Simulation summary

According to DFT-r2SCAN, tetragonal Ti-Pt compound Ti$_{3}$Pt$_{4}$ in #139 has a V/N of 16 Å3/atom.
At the BEEF-vdW level, orthorhombic scandium telluride ScTe$_{2}$ in #71 (remark: doubtful: it includes the strain energy of another functional's geometry) shows a heat of formation of -0.9 eV/atom.
At the r2SCAN+rVV10 level, monoclinic Sb(BF$_{4}$)F$_{4}$ in #14 shows a shear elastic modulus of 10 GPa and an elastic modulus (E) of 23 GPa.
At the DFT-HSE06 level, Cs₂UI₆ in No. 225 shows a computed smallest direct band-gap energy E$_{g}$,dir of 2.60 eV.
According to DFT-r2SCAN, YPd5As2 in Immm has an arsenic 4p occupation number per atom of 3.6 and an occupied As 4p band centre relative to E$_{F}$ of -4.64 eV.
According to DFT-r2SCAN, hexagonal lutetium manganese germanide LuMn$_{6}$Ge$_{6}$ in #191 has a N_5d(E$_{F}$) of Lu in states/(eV·Lu atom) of 0.23, a N_4f(E$_{F}$) of Lu in states/(eV·Lu atom) of 0.001, a N_3d(E$_{F}$) of Mn in states/(eV·Mn atom) of 0.35, a N_4s(E$_{F}$) of Ge in states/(eV·Ge atom) of 0.006 and a N_4p(E$_{F}$) of Ge in states/(eV·Ge atom) of 0.091.
According to DFT-r2SCAN, NbWIr6 in P-6m2 has an interband contribution to ε$_{2}$ at 3 eV of 36 and an interband contribution to ε$_{2}$ at 5 eV of 15.
At the r2SCAN+rVV10 shifted to the HSE06 gap level, rhombohedral strontium calcium tin sulfide Sr$_{3}$Ca$_{3}$SnS$_{8}$ in #166 shows a computed excess of the optical onset over the energy gap of 0.09 eV, an energy at which direct absorption first reaches 10 per micrometre of 3.58 eV, an α at 589 nm (direct transitions only) of 0.34 per μm and a maximum theoretical PV efficiency for a 0.5-micrometer-thick absorber (direct absorption only) of 16.2 %.
According to r2SCAN+rVV10, tetragonal barium tin telluride BaSn$_{2}$Te$_{4}$ in #97 has a N_5d(E$_{F}$) of Ba in states/(eV·Ba atom) of 0.085, a N_5s(E$_{F}$) of Sn in states/(eV·Sn atom) of 0.23, a N_5p(E$_{F}$) of Sn in states/(eV·Sn atom) of 0.096, a N_5s(E$_{F}$) of Te in states/(eV·Te atom) of 0.011 and a N_5p(E$_{F}$) of Te in states/(eV·Te atom) of 0.29.
According to r2SCAN+U, triclinic francium copper iron fluoride FrCuFeF$_{6}$ in #1 has a minimum copper–fluorine bond distance d$_{min}$ of 1.89 Å, a minimum iron–fluorine bond distance d$_{min}$ of 1.91 Å and a minimum francium–fluorine bond distance d$_{min}$ of 3.09 Å.
According to r2SCAN with HSE06 band edges, a crystalline Tc$_{3}$Nb gate on a-ZrO$_{2}$ (remark: a learned potential made the glass; doubtful) has a hole barrier height of 3.886 eV.
According to DFT-r2SCAN, Nb$_{2}$AlC MAX phase in #194 has a largest phonon frequency in the Brillouin zone of 642 cm-1, an average phonon frequency ⟨ω⟩ of 318 cm-1, a Debye temperature from the mean phonon frequency of 610 K, a maximum phonon gap width Δω$_{max}$ of 236 cm-1, a phonon zero-point energy E$_{ZP}$ of 59.1 meV atom⁻¹ and a specific heat c$_{v}$ at 298 K of 0.358 J/(g K). Experimentally, it has a Debye temperature of 540 K (polycrystal, calorimetric, low-temperature heat capacity).